Simulation summary

[DD-PBE0] RbCrSe2 (No. 166): magnetic moment per atom = 0.75 μB/atom
[r2SCAN meta-GGA] Ho2Nb3Si4 (No. 62): bulk modulus B = 147 GPa
[HSE12] C22F14 (No. 14), biaxial ε_∥ = -1%, (010) plane: calculated direct gap E_g,dir = 1.312 eV, harmonic average of the effective mass of holes over crystal directions = 2.860 m_e [experimental value: C22F14 (P21/c): band gap = 2.5 eV (film, 10 nm)]
[HISS+SOC] Na5BrI4 (I4/mmm), (110) surface, 12.7 Å film: calculated energy gap = 4.83 eV
[HSE06 hybrid DFT] Ti2Si (No. 194) (remark: doubtful: it includes the strain energy of another functional's geometry): heat of formation = -0.69 eV atom⁻¹
[r2SCAN meta-GGA] Mg3CdSSeTe2 (No. 8), 3 GPa: static relative permittivity = 7.4
[r²SCAN+rVV10] NpOF4 (No. 87): energy above the ground-state hull = 107 meV/atom, cohesive energy E_c = 5.12 eV atom⁻¹, calculated density = 6.33 g/cm^3, formation enthalpy with spin-orbit coupling = -3.282 eV atom⁻¹
[r2SCAN meta-GGA] FeRh4CuIn2 (No. 123): plasma energy ħω_p = 4.44 eV, square root of the mean-square Fermi velocity = 6.03 ×10⁵ m/s, electrical resistivity times electron MFP = 17.3 ×10⁻¹⁶ Ω m², smallest principal plasma frequency = 4.40 eV, maximum plasma energy ħω_p = 4.46 eV, product of resistivity and electron mean free path along the most favourable axis = 17.1 ×10⁻¹⁶ Ω m²
[r²SCAN+rVV10] BaPdSe2 (Cmcm): DOS-weighted average phonon frequency ω_av = 122 cm-1, first-moment Debye temperature = 234 K, maximum phonon gap width Δω_max = 0 cm-1, zero-point energy correction = 22.7 meV/atom, constant-volume specific heat capacity at 298 K = 0.240 kJ/(kg K)
[r2SCAN meta-GGA] Ti2InAl (No. 123) (remark: metallic, and in good metals electrons carry most of the heat): Wiedemann–Franz estimate of κ_e at room temperature = 37 W m⁻¹ K⁻¹, bulk modulus divided by modulus of rigidity = 1.52, longitudinal speed of sound = 6.00 km s⁻¹, transverse elastic wave velocity v_t = 3.55 km s⁻¹, average acoustic velocity = 3.93 km s⁻¹, Debye temp. = 451 K, κ_L,min = 1.1 W m⁻¹ K⁻¹
[r²SCAN+rVV10] CrTeBr (No. 156): energy above the ground-state hull = 0.0 meV/atom, cohesive energy E_c = 3.32 eV atom⁻¹, calculated density = 5.40 g/cm^3, formation enthalpy with spin-orbit coupling = -0.733 eV atom⁻¹
[HSE06 hybrid DFT] Ba4SeTe3 (No. 65) (remark: without LO-TO splitting): highest-frequency Γ mode without LO–TO splitting = 121 cm-1
[GGA-PBEsol] AgBSe2 (No. 122) (remark: without LO-TO splitting): highest-frequency Γ mode without LO–TO splitting = 579 cm-1
[r2SCAN meta-GGA] BaPdIn4 (Cmcm): imaginary part of the dielectric constant due to interband transitions at 3 eV = 7.8, imaginary part of the dielectric constant due to interband transitions at 5 eV = 4.5
[r²SCAN+U and HSE06] MnSe2O5 (Pbcn): static relative permittivity = 9.2
[r²SCAN+rVV10] Pmmn Cu3Al(100) on Pnma MgB4(100): d_min (film–substrate) = 2.14 angstrom, interfacial dipole shift = 1.33 eV
[r²SCAN with HSE06 band edges] Bi2Si3O9 (No. 176), V_{O}, 6h site at (0.06, 0.81, 0.25), under the most favorable growth conditions for the defect (remark: further charges may be stable): charge-state +2 formation energy (E_F at the VB maximum) = -1.17 eV, charge-state +1 formation energy (E_F at the VB maximum) = 1.24 eV, charge-state 0 formation energy (E_F at the VB maximum) = 3.43 eV, charge-state -1 formation energy (E_F at the VB maximum) = 8.08 eV
[r²SCAN+rVV10 with HSE06 band edges] orthorhombic NiGe(101)/tetragonal MnO2(110) contact (remark: this method failed a lab check: a barrier's change between two metals on one substrate): n-type Schottky barrier height = 0.39 eV, p-type Schottky barrier height = 1.38 eV
[the study of a defect (r²SCAN, along one configuration coordinate)] Zn2WO4 (No. 15), As_{O}: FWHM of the defect emission band at room temperature = 0.51 eV, defect Huang-Rhys factor S = 44.1
[r²SCAN+rVV10] HfGaSb (No. 129): average volume per atom = 21.0 Å³/atom
[r2SCAN meta-GGA] LaRuZn4 (No. 65): average volume per atom = 20.1 Å³/atom
[r2SCAN meta-GGA] NiPt8Cu2 (No. 12): average Ni Bader charge = 0.58 e, average Pt Bader charge = -0.18 e, average Cu Bader charge = 0.43 e
[r²SCAN+rVV10] Y2ZrSb3 (No. 139): DOS at E_F with SOC = 0.34 per eV per atom
[r2SCAN meta-GGA] Fe5Si (No. 164): abs. cross section per particle volume (small sphere in water, 400–700 nm) = 17 μm²/μm³, abs. cross section per particle volume (small sphere in water, 700–1350 nm) = 4.9 μm²/μm³